According to r2SCAN, Na2CaPuO4 (P2/m, monoclinic) has an electron m* (∥ c) of 3.5 m_e, an effective mass of electrons along the crystallographic b axis of 5.7 m_e and an electron effective mass m* parallel to the reciprocal axis a* of 19 m_e. According to r2SCAN, Y3PO3 (C2/m, monoclinic) has a me* (⊥ ab) of 1.0 m_e, an effective mass of electrons along the crystallographic b axis of 2.6 m_e and an a-axis electron effective mass of 4.8 m_e. According to r2SCAN+U, Ag2GaCrF8 (Cmmm, orthorhombic) has an a-axis electron effective mass of 0.54 m_e, an electron m* (∥ c) of 0.64 m_e and an effective mass of electrons along the crystallographic b axis of 0.67 m_e. At the r2SCAN level, Ca2Al2Hf2O9 (Pbcn, orthorhombic) shows an effective mass of electrons along the crystallographic b axis of 1.5 m_e, an electron m* (∥ c) of 4.0 m_e and an a-axis electron effective mass of 5.9 m_e. At the r2SCAN level, TiNb(PO4)3 (R3c, rhombohedral) shows an electron mass m* in the basal (ab) plane of 6.5 m_e and an electron m* (∥ c) of 5.5 m_e. At the r2SCAN+rVV10 level, Sr3Se2I2 (C2/m, monoclinic) shows an effective mass of electrons along the crystallographic b axis of 0.33 m_e, an effective mass mn* for electrons 17° away from the a axis of 0.46 m_e and a conduction-band effective mass at 17° from the normal to the (001) plane of 2.0 m_e. According to r2SCAN+U, Li3VCl6 (C2) has an effective mass of electrons along the crystallographic b axis of 11 m_e, an electron mass 7° off the [101] direction of 12 m_e and an electron mass 7° off the [10−1] direction of 13 m_e. At the r2SCAN+rVV10 level, C11H12N2O9 (P-1) shows an electron mass 8° off the [110] direction of 6.5 m_e and a conduction-band effective mass 26° off the bc-plane normal of 23 m_e. At the r2SCAN+rVV10 level, K2PbZrTe4 (P2/m, monoclinic) shows an effective mass of electrons along the crystallographic b axis of 0.22 m_e, a conduction-band effective mass along the [101] axis of 1.4 m_e and an electron mass 5° off the [10−1] direction of 25 m_e. At the r2SCAN+rVV10 level, Ca2GeSe4 (P2_1, monoclinic) shows an effective mass of electrons along the crystallographic b axis of 0.47 m_e, an effective electron mass at 3° to the c direction of 0.54 m_e and a conduction-band effective mass 3° off the bc-plane normal of 1.6 m_e. At the r2SCAN level, Na4ZnPd3O8 (C2/m, monoclinic) shows an electron mass 19° off the [101] direction of 0.46 m_e, an electron mass 19° off the [10−1] direction of 0.87 m_e and an effective mass of electrons along the crystallographic b axis of 1.1 m_e. According to r2SCAN+rVV10, Ba3Sr3As2P4 (P-62m) has an electron mass m* in the basal (ab) plane of 0.79 m_e and an electron m* (∥ c) of 0.14 m_e. At the r2SCAN level, LaScTeO6 (P-31c) shows an electron mass m* in the basal (ab) plane of 0.89 m_e and an electron m* (∥ c) of 2.5 m_e. According to r2SCAN, Rb3NpF6 (C2) has a conduction-band effective mass 2° off the bc-plane normal of 0.52 m_e, an effective mass of electrons along the crystallographic b axis of 0.57 m_e and an effective electron mass at 2° to the c direction of 0.58 m_e. According to r2SCAN, Cu2O (I41/amd) has an electron mass m* in the basal (ab) plane of 0.55 m_e and an electron m* (∥ c) of 2.5 m_e. Experimentally, Cu2O (cuprite, Pn-3m) has an electron mass of 0.98 m_e (cyclotron resonance). Experimentally, Cu2O (phase not stated) has an electron mass of 0.99 m_e (Γ6+ conduction band). According to r2SCAN+rVV10, C2H6MgO6 (Pbca, orthorhombic) has an a-axis electron effective mass of 3.4 m_e, an effective mass of electrons along the crystallographic b axis of 4.2 m_e and an electron m* (∥ c) of 7.8 m_e. At the r2SCAN+U level, AgMnO2 (C2/m, monoclinic) shows an effective electron mass at 2° to the c direction of 0.87 m_e, an effective mass of electrons along the crystallographic b axis of 0.88 m_e and a conduction-band effective mass 2° off the bc-plane normal of 1.5 m_e. At the r2SCAN+rVV10 level, LiCd2InSe4 (Cm, monoclinic) shows an effective mass of electrons along the crystallographic b axis of 0.16 m_e, a conduction-band effective mass at 23° from the normal to the (001) plane of 0.17 m_e and an electron mass 4° off the [10−1] direction of 0.19 m_e. At the r2SCAN+rVV10 level, K3GdAs2S8 (C2/c, monoclinic) shows a conduction-band effective mass at 31° from the normal to the (001) plane of 0.81 m_e, an effective mass mn* for electrons 31° away from the a axis of 1.1 m_e and an effective mass of electrons along the crystallographic b axis of 1.6 m_e. At the r2SCAN+rVV10 level, Tl5AuCl4 (I4/m) shows an electron mass m* in the basal (ab) plane of 7.3 m_e and an electron m* (∥ c) of 0.057 m_e. At the r2SCAN+rVV10 level, Ag(NH3)CN (Pbcm, orthorhombic) shows an a-axis electron effective mass of 0.44 m_e, an electron m* (∥ c) of 0.51 m_e and an effective mass of electrons along the crystallographic b axis of 4.4 m_e. According to r2SCAN+rVV10, ZnF6 (P-1, triclinic) has a conduction-band effective mass at 17° from the normal to the (001) plane of 0.81 m_e, an electron mass 27° off the [1−10] direction of 4.7 m_e and an electron mass 15° off the [110] direction of 9.3 m_e. According to r2SCAN+U, BiFeSc2O6 (R3, rhombohedral) has an electron mass m* in the basal (ab) plane of 33 m_e and an electron m* (∥ c) of 24 m_e. According to r2SCAN, K3Sr2AmO6 (C2/m, monoclinic) has an electron mass 7° off the [10−1] direction of 5.3 m_e, an electron mass 5° off the [101] direction of 7.3 m_e and an effective mass of electrons along the crystallographic b axis of 8.8 m_e.